## Ba6SbB3S12 [P21/c]
vdW-DF2 results
unit cell dimension a: 13.295 Å
lattice constant b: 21.630 Å
unit-cell edge length c: 8.736 Å
unit-cell angle β: 102.20 deg

## RuB [P-6m2], Mo substituting for Ru, 1 in 18
r²SCAN results
unit cell dimension a: 2.858 Å
unit-cell edge length c: 2.860 Å
average nearest-neighbor distance at the 6-coordinate dopant site: 2.208 Å
volume change per atom: 0.606 %

## BeZn3S4 [R3m], +2.4% axial strain in the [1-100] direction
r²SCAN results
unit cell dimension a: 3.782 Å
unit-cell edge length c: 36.44 Å
ρ: 3.742 g/cm^3
⟨d_NN⟩: 2.248 Å
minimum first-shell distance around Zn: 2.312 Å
distance from zinc to the furthest atom in its first coordination sphere: 2.330 Å

## triclinic ruthenium tetraphosphide
BLYP results
unit cell dimension a: 4.841 Å
lattice constant b: 7.335 Å
unit-cell edge length c: 7.726 Å
α: 111.08 deg
unit-cell angle β: 90.36 deg
unit-cell parameter γ: 100.59 deg
observed: a = 4.713 Å (diffraction, on the paper's own axes)